First-principles data

## cubic GaP
PBEsol, quasi-harmonic to first order, at constant pressure results
constant-pressure heat capacity at room temperature calculated with PBEsol: 43.8 J/(mol K)
experiment: heat capacity = 43.8 J/(mol K) (298 K)

## pyrite-type RhSe2
PET-OMAD-S (machine-learned potential) results
frequency of the lowest Γ-point optical mode (negative values denote imaginary frequencies): 84.50 cm-1
coefficient of linear expansion at room temperature averaged over the three principal axes: 10.15 10⁻⁶/K
thermodynamic Grüneisen parameter γ_th at room temperature: 1.736
C_p at room temperature: 72.15 J/(mol K)
entropy (298.15 K): 101.25 J/(mol K)

## ZrSiS [P4/nmm]
GGA-PBEsol results
entropy (298.15 K): 66.33 J/(mol K)

## Al4P3N [P-43m]
PET-OMAD-S (machine-learned potential) results
coefficient of linear expansion at room temperature averaged over the three principal axes: 2.817 10⁻⁶/K
thermodynamic Grüneisen parameter γ_th at room temperature: 0.454
C_p at room temperature: 158.88 J/(mol K)
entropy (298.15 K): 152.00 J/(mol K)

## SmBN2 [R-3m, rhombohedral]
PBEsol, quasi-harmonic to first order, at constant pressure, with the electrons' part, if any results
constant-pressure heat capacity at room temperature calculated with PBEsol: 70.0 J/(mol K)

## CaRh6P4 [P-6m2, hexagonal]
a learned potential, harmonic, on a structure that the potential relaxed and DFT didn't results
edge ratio ν_high/ν_low of the lowest-lying vibrational band gap predicted by an ML potential (1 for a gapless spectrum): 1.1
zero-point vibrational energy (ZPVE) from a machine-learning interatomic potential: 41.3 meV per atom
vibrational entropy at 298 K from a machine-learning potential: 300 J/(mol K)

## alpha-BeSO4
PET-OMAD-S (machine-learned potential) results
entropy (298.15 K): 79.26 J/(mol K)
experiment: standard entropy = 77.9 J/(mol K) (α, tetragonal, 298 K)

## ScCu2Al [Fm-3m]
PET-OMAD-S (machine-learned potential) results
frequency of the lowest Γ-point optical mode (negative values denote imaginary frequencies): 116.3 cm-1
coefficient of linear expansion at room temperature averaged over the three principal axes: 15.57 10⁻⁶/K
thermodynamic Grüneisen parameter γ_th at room temperature: 1.866
C_p at room temperature: 95.28 J/(mol K)
entropy (298.15 K): 129.12 J/(mol K)

## ZnCdSe2 [Cm, monoclinic]
GGA-PBEsol results
coefficient of linear expansion at room temperature averaged over the three principal axes: 5.068 10⁻⁶/K
thermodynamic Grüneisen parameter γ_th at room temperature: 0.554
C_p at room temperature: 95.80 J/(mol K)
entropy (298.15 K): 160.52 J/(mol K)

## zinc-blende BP [F-43m]
GGA-PBEsol results
coefficient of linear expansion at room temperature averaged over the three principal axes: 2.888 10⁻⁶/K
thermodynamic Grüneisen parameter γ_th at room temperature: 0.697
C_p at room temperature: 29.38 J/(mol K)
entropy (298.15 K): 19.808 J/(mol K)
experiment: linear thermal expansion coefficient = 3.65 10⁻⁶/K (zincblende), heat capacity = 29.6 J/(mol K) (300 K), standard entropy = 6.4 cal/(mol K) (cubic, 298 K)

## akimotoite (MgSiO3) [R-3, rhombohedral]
GGA-PBEsol results
frequency of the lowest Γ-point optical mode (negative values denote imaginary frequencies): 282.5 cm-1
coefficient of linear expansion at room temperature averaged over the three principal axes: 6.564 10⁻⁶/K
linear thermal expansion coefficient perpendicular to the c axis at room temperature: 5.619 10⁻⁶/K
linear thermal expansion coefficient parallel to the c axis at room temperature: 8.453 10⁻⁶/K
thermodynamic Grüneisen parameter γ_th at room temperature: 1.308
C_p at room temperature: 80.50 J/(mol K)
experiment: linear thermal expansion coefficient = 8.13 10⁻⁶/K (298 to 876 K, X-ray cell volumes), linear thermal expansion coefficient = 10 10⁻⁶/K (ilmenite, along c, 298 to 876 K), heat capacity = 78 J/(mol K) (ilmenite, 300 K); MgSiO3 (Pbca): Grüneisen parameter = 1.05 (single crystal, 295 K)

## MoGaB [Cmcm]
a learned potential, quasi-harmonic to first order, at constant pressure, on a structure that the potential relaxed and DFT didn't results
constant-pressure heat capacity at room temperature from a machine-learning potential: 61.5 J/(mol K)

## BeTe [F-43m]
GGA-PBEsol results
coefficient of linear expansion at room temperature averaged over the three principal axes: 7.332 10⁻⁶/K
thermodynamic Grüneisen parameter γ_th at room temperature: 0.860
C_p at room temperature: 41.30 J/(mol K)
entropy (298.15 K): 52.70 J/(mol K)
experiment: linear thermal expansion coefficient = 7.66 10⁻⁶/K (zinc blende, 300 K)

## TlCu3S2 [P6_3/mmc, hexagonal], element: Tl
r2SCAN, harmonic results
ratio of the frequencies just above and just below the lowest phonon gap in r2SCAN (1 for a gapless spectrum): 1.26
zero-point energy (ZPE) calculated with r2SCAN: 29.6 meV per atom
phonon entropy at 298 K calculated with r2SCAN: 255.6 J/(mol K)
average vibrational frequency of Tl (r2SCAN): 30 cm-1
mean force constant of Tl (r2SCAN): 12 N/m
r2SCAN rms vibrational amplitude of Tl per Cartesian direction at 0 K: 0.0549 Å
experiment: TlCu3S2 (C2/m): standard entropy = 251.8 J/(mol K) (298 K, EMF)

## TlPaOCl4 [C2/m, monoclinic]
r2SCAN+rVV10, harmonic, at constant volume results
constant-volume heat capacity at 298 K (r2SCAN, harmonic approximation): 163.1 J/(mol K)

## B2 NiAl [Pm-3m]
GGA-PBEsol results
coefficient of linear expansion at room temperature averaged over the three principal axes: 11.75 10⁻⁶/K
thermodynamic Grüneisen parameter γ_th at room temperature: 1.921
C_p at room temperature: 45.88 J/(mol K)
entropy (298.15 K): 51.02 J/(mol K)
experiment: linear thermal expansion coefficient = 15.1 10⁻⁶/K (B2 (CsCl type)), heat capacity = 10.984 cal/(mol K) (298 K), standard entropy = 54.1 J/(mol K) (cubic, 298 K)

## Li2ZnSi [F-43m, cubic], element: Zn
PBEsol, harmonic results
top-to-bottom frequency ratio of the lowest-lying gap in the PBEsol phonon spectrum (1 when there is no gap): 1.1
PBEsol zero-point energy: 49.1 meV per atom
vibrational entropy at 298 K (PBEsol): 95.2 J/(mol K)
Zn-projected mean phonon frequency from PBEsol: 134 cm-1
PBEsol ⟨F⟩ of Zn: 84 N/m
DFT-PBEsol per-axis ⟨u²⟩^(1/2) of Zn at T = 0 K: 0.0472 Å

## TaTiC2 [R-3m]
GGA-PBEsol results
frequency of the lowest Γ-point optical mode (negative values denote imaginary frequencies): 191.9 cm-1
coefficient of linear expansion at room temperature averaged over the three principal axes: 5.275 10⁻⁶/K
linear thermal expansion coefficient perpendicular to the c axis at room temperature: 5.033 10⁻⁶/K
linear thermal expansion coefficient parallel to the c axis at room temperature: 5.758 10⁻⁶/K
thermodynamic Grüneisen parameter γ_th at room temperature: 1.683
C_p at room temperature: 72.12 J/(mol K)

## CaGeP2S6 [P2_1, monoclinic]
a learned potential, harmonic, on a structure that the potential relaxed and DFT didn't results
edge ratio ν_high/ν_low of the lowest-lying vibrational band gap predicted by an ML potential (1 for a gapless spectrum): 1.26
zero-point vibrational energy (ZPVE) from a machine-learning interatomic potential: 47.7 meV per atom
vibrational entropy at 298 K from a machine-learning potential: 277 J/(mol K)

## ThOsPO [P4/nmm, tetragonal]
PBEsol, quasi-harmonic to first order, at constant pressure results
constant-pressure heat capacity at room temperature calculated with PBEsol: 90.4 J/(mol K)

## monoclinic RuP4
PET-OMAD, quasi-harmonic to first order, at constant pressure (on a structure that the potential relaxed and DFT didn't) results
constant-pressure heat capacity at room temperature from a machine-learning potential: 102.5 J/(mol K)

## Li3DySb2 [P-3m1]
PBEsol, quasi-harmonic to first order, at constant pressure, with the electrons' part, if any results
constant-pressure heat capacity at room temperature calculated with PBEsol: 139.2 J/(mol K)

## CsCl-type YCu
GGA-PBE results
coefficient of linear expansion at room temperature averaged over the three principal axes: 13.84 10⁻⁶/K
thermodynamic Grüneisen parameter γ_th at room temperature: 1.531
C_p at room temperature: 50.54 J/(mol K)
entropy (298.15 K): 86.82 J/(mol K)

## h-ScN [P6_3/mmc, hexagonal]
PET-OMAD-S (machine-learned potential) results
coefficient of linear expansion at room temperature averaged over the three principal axes: 6.126 10⁻⁶/K
thermodynamic Grüneisen parameter γ_th at room temperature: 1.272
C_p at room temperature: 37.42 J/(mol K)
entropy (298.15 K): 30.44 J/(mol K)
experiment: ScN (Fm-3m): linear thermal expansion coefficient = 8.1 10⁻⁶/K (Debye-Scherrer X-ray diffraction), heat capacity = 37 J/(mol K), standard entropy = 29.7 J/(mol K) (298.15 K)

## ZrSiO [P4/nmm, tetragonal]
GGA-PBEsol results
entropy (298.15 K): 61.68 J/(mol K)

## RbK4Cl5 [Pmmn, orthorhombic]
PET-OMat, harmonic, at constant volume, on a structure that the potential relaxed and DFT didn't results
harmonic heat capacity at 298 K by a learned potential: 244 J/(mol K)

## BeZn3S4 [P-43m, cubic]
PET-OMAD-S (machine-learned potential) results
coefficient of linear expansion at room temperature averaged over the three principal axes: 6.280 10⁻⁶/K
thermodynamic Grüneisen parameter γ_th at room temperature: 0.754
C_p at room temperature: 172.96 J/(mol K)
entropy (298.15 K): 205.28 J/(mol K)

## LaRh3B2 [P6/mmm, hexagonal]
PBEsol with the coupling to phonons results
electronic specific heat coefficient γ: 12.40 mJ/(mol K²)
experiment: Sommerfeld coefficient = 11.82 mJ/(mol K²) (from the heat capacity, on a polycrystal)

## L21 MgNi2Sn
PET-OMAD-S (machine-learned potential) results
frequency of the lowest Γ-point optical mode (negative values denote imaginary frequencies): 120.1 cm-1
coefficient of linear expansion at room temperature averaged over the three principal axes: 16.27 10⁻⁶/K
thermodynamic Grüneisen parameter γ_th at room temperature: 2.140
C_p at room temperature: 96.52 J/(mol K)
entropy (298.15 K): 134.36 J/(mol K)

## α-CsCl, pressure: 6 GPa
PET-OMAD-S (machine-learned potential) results
coefficient of linear expansion at room temperature averaged over the three principal axes: 18.45 10⁻⁶/K
thermodynamic Grüneisen parameter γ_th at room temperature: 1.768
C_p at room temperature: 49.78 J/(mol K)
entropy (298.15 K): 83.60 J/(mol K)
experiment: CsCl (CsCl type, Pm-3m) at ambient pressure: standard entropy = 100 J/(mol K) (298 K); CsCl (Pm-3m) at ambient pressure: linear thermal expansion coefficient = 50 10⁻⁶/K (298 K), Grüneisen parameter = 1.98 (298.15 K, thermodynamic), heat capacity = 52.5 J/(mol K) (298.15 K)

## MgS [P63mc]
PET-OMAD-S (machine-learned potential) results
frequency of the lowest Γ-point optical mode (negative values denote imaginary frequencies): 57.66 cm-1
coefficient of linear expansion at room temperature averaged over the three principal axes: 3.630 10⁻⁶/K
thermodynamic Grüneisen parameter γ_th at room temperature: 0.373
C_p at room temperature: 44.10 J/(mol K)
entropy (298.15 K): 53.26 J/(mol K)
experiment: MgS (Fm-3m): heat capacity = 45.6 J/(mol K) (298 K); MgS (cubic, Fm-3m): linear thermal expansion coefficient = 14.6 10⁻⁶/K, standard entropy = 50.3 J/(mol K) (298 K)

## NaNbSe2 [P6_3/mmc, hexagonal], element: Nb
a learned potential, harmonic, on a structure that the potential relaxed and DFT didn't results
edge ratio ν_high/ν_low of the lowest-lying vibrational band gap predicted by an ML potential (1 for a gapless spectrum): 1
zero-point vibrational energy (ZPVE) from a machine-learning interatomic potential: 35.0 meV per atom
vibrational entropy at 298 K from a machine-learning potential: 120.4 J/(mol K)
average vibrational frequency of Nb from a machine-learning potential: 214 cm-1
single-axis rms vibrational amplitude of niobium at 298 K with a machine learning interatomic potential: 0.066 Å